First-principles data

Y3Rh7Si4 (space group C2/m, no. 12) | r2SCAN | V/N 16 Å3/atom
ordered PtGe0.5Si0.5 (space group Pmma, no. 51) | PBEsol | V/N 15 Å3/atom
Tl2BiP2S7 (space group C2/c, no. 15) | r²SCAN-L | V/N 27 Å3/atom; vs experimental value: volume 25.30 Å³/atom (175 K, diffraction)
MgMnTeO6 (space group P4_2nm, no. 102) | HSE06 | V/N 10 Å3/atom
RbIn2GaI8 (space group P-3, no. 147) | r²SCAN+rVV10 | V/N 44 Å3/atom
CoB (space group Pnma, no. 62) | rVV10 | V/N 8 Å3/atom; vs experimental value: volume 7.86 Å³/atom (diffraction)
KLi2F3 (space group Immm), -0.8% biaxial strain in the (010) plane | HSE06 | V/N 12 Å3/atom
thortveitite (Sc2Si2O7) | r2SCAN | V/N 12 Å3/atom; vs experimental value: volume 11.47 Å³/atom (diffraction)
ordered In0.25Ga0.25Al0.5P0.75As0.25 (space group Cm, no. 8) | PET-OMat-S (machine-learned potential) | V/N 23 Å3/atom
AgAlSe2 (space group P-4m2), +1.2% biaxial strain in the (001) plane | PBEsol+D3(BJ) | V/N 24 Å3/atom; vs experimental value: unstrained AgAlSe2 (I-42d): volume 23.83 Å³/atom (diffraction)
BaCu5As3 (space group Cmcm, no. 63) | r2SCAN | V/N 17 Å3/atom
La4Sb2O (space group I4/mmm, no. 139) | r²SCAN+rVV10 | V/N 29 Å3/atom
Sr3PbO4 (space group Amm2), +3% biaxial strain in the (100) plane | PBEsol | V/N 18 Å3/atom
Cs2Rb2BeAsP (space group R3m) | HSE06 | V/N 40 Å3/atom
LaRhAuGa2 (space group P4/nmm, no. 129) | PBEsol | V/N 19 Å3/atom
La2RuPt3As4 (space group P-4m2) | r2SCAN | V/N 19 Å3/atom
SrPdBr6 (space group R-3, no. 148), under uniaxial strain of -1% in the [1-100] direction | LDA | V/N 28 Å3/atom
Na2MnInSe4 (space group P2/m, no. 10) | r2SCAN | V/N 23 Å3/atom
YTaO4 (space group P-4m2, no. 115) | PBEsol | V/N 11 Å3/atom; vs experimental value: YTaO4 (P2/c): volume 12.21 Å³/atom (diffraction)
GeV2O6 (space group P-1, no. 2) | r²SCAN+U | V/N 10 Å3/atom
Mn4GeC2As (space group P-6m2, no. 187) | LDA | V/N 10 Å3/atom
Hg2Pb3S3Se2 (space group Imm2, no. 44) | PBEsol | V/N 25 Å3/atom
Ba3AlAs3 (space group Cmce, no. 64) | r²SCAN+rVV10 | V/N 32 Å3/atom; vs experimental value: volume 32.33 Å³/atom (200 K, diffraction)
Sr2HfO4 (space group I4/mmm), at 15 GPa | PBEsol | V/N 14 Å3/atom